Calculated properties

r²SCAN+D4 run on PtI2 (Pnnm) finished: electron effective mass = 0.99 m₀
revPBE+D3(BJ) run on SrCaTe2 (P4/mmm) finished: atomic volume = 33 Å³ per atom
PBE0@PBE run on PdK2Cl4 (#123) finished: calculated band gap Eg = 3.8 eV [measured: optical gap = 1.83 eV (single crystal, 8 K, optical absorption)]
r2SCAN run on AlRu (#221), lattice fixed to that of NiAl finished: near-Fermi-level density of states (DOS, window half-width ≈ 0.2 eV) = 0.624 states/eV per atom, mean Fermi velocity ⟨vF⟩ = 6.802 10⁵ m/s
PBE run on FeCsS2 (#122) finished: net magnetization = 0.0 μB/atom
r²SCAN with independent particles and G0W0's gap, where absorption reaches 1 per μm run on SnCa3H2 (#63) finished: photon energy at which the absorption coefficient reaches 1 μm⁻¹ = 1.55 eV
PBEsol run on NbSiAs (#129), (001)-plane biaxial strain: +2%, cell clamped out of plane finished: c-axis resistivity–mean free path product = 59.71 10⁻¹⁶ Ω m², strain-induced change in total energy = 15.28 meV per atom, average in-plane stress (tensile positive) = 7.259 GPa
PBEsol run on Mo2NbTa (#10) finished: electrical resistivity at 300 K = 5 μΩ-cm
HSE06@PBE run on CdCl2, nanosheet, 2L, θ = 180°, Cl atop Cl finished: E_vac − E_CBM = 3.8 eV
r2SCAN run on CoFeSi (#71) finished: atomic volume = 11 Å³ per atom
r²SCAN+rVV10 run on TiSiSe (#139) finished: E_f = -0.9 eV atom⁻¹
HSE06 run on CaSiN2 (P212121) finished: calculated band gap Eg = 4.6 eV [measured: CaSiN2 (orthorhombic, Pbca): optical gap = 4.16 eV (approximate value, diffuse reflection spectrum)]